DFT results

Li5NCl2 [R-3m, No. 166] was studied in r2SCAN, where its average on-site force constant of Li equals 61 N/m, its average on-site force constant of N equals 155 N/m and its average on-site force constant of Cl equals 50 N/m.
Within PBEsol, the La3W2N6 (101) surface [I4/mmm, No. 139] (thickness t = 7.8 Å) is found to have a surface energy per unit area of 1.38 J/m².
Si vacancy in Y2Si2O7 [P21/m] (site 2e at 0.15 0.25 0.57, in the growth that favours it most) was studied in r2SCAN with HSE06 band edges, where its formation energy (charge -3, Fermi level at VBM) equals 15.39 eV and its formation energy (charge -4, Fermi level at VBM) equals 19.16 eV.
BaCaGaGeN [P21/m, No. 11] was studied in r2SCAN, where its absorptive part of the interband relative permittivity at 0.5 eV equals 0.08, its absorptive part of the interband relative permittivity at 0.75 eV equals 3.0, its absorptive part of the interband relative permittivity at 1 eV equals 5.9, its absorptive part of the interband relative permittivity at 1.25 eV equals 8.0, its absorptive part of the interband relative permittivity at 1.5 eV equals 9.8 and its absorptive part of the interband relative permittivity at 2 eV equals 8.6.
calcite-type scandium orthoborate (temperature: 300) was studied in Boltzmann equation in r2SCAN, where its lattice thermal conductivity (κxx + κyy + κzz)/3 at 300 K (r2SCAN, BTE) equals 17.91 W m-1 K-1, its lowest directional κL at 300 K (r2SCAN) equals 17.1 W m-1 K-1, its lattice thermal conductivity anisotropy ratio κ_max/κ_min at 300 K (BTE, r2SCAN) equals 1.07, its ⟨Γ/ω⟩ (phonon BTE, r2SCAN, 300 K) equals 1.09 % and its ratio of coherence conductivity κc to total lattice thermal conductivity κL at 300 K (BTE with the r2SCAN functional) equals 2.30 %. Measurements on it find a thermal conductivity of 23 W/(m K) (along c, 300 K, absolute steady-state longitudinal heat flow).
the CsLuCdTe3 (010) surface [Cmcm, No. 63] (terminated by half a layer of Cs over 2 Te, from the bulk band edges) was studied in r2SCAN+rVV10, where its E_vac − E_VBM equals 2.70 eV.
Cs2PbCe2Se6 [C2/m, No. 12] was studied in r2SCAN+rVV10, where its Vzz(Ce) equals 4.10 ×10²¹ V/m² and its asymmetry parameter η of the Ce EFG tensor equals 0.09.
Cs2Y2MgCdSe6 [Amm2] was studied in r2SCAN, where its density ρ equals 4.563 g/cm3, its mean nearest-neighbour distance equals 2.813 Å, its lattice parameter along the a axis equals 11.17 Å, its unit cell dimension b equals 4.266 Å, its lattice constant c equals 16.09 Å and its ⟨d⟩ from the Cd site to its 4 NNs equals 2.640 Å.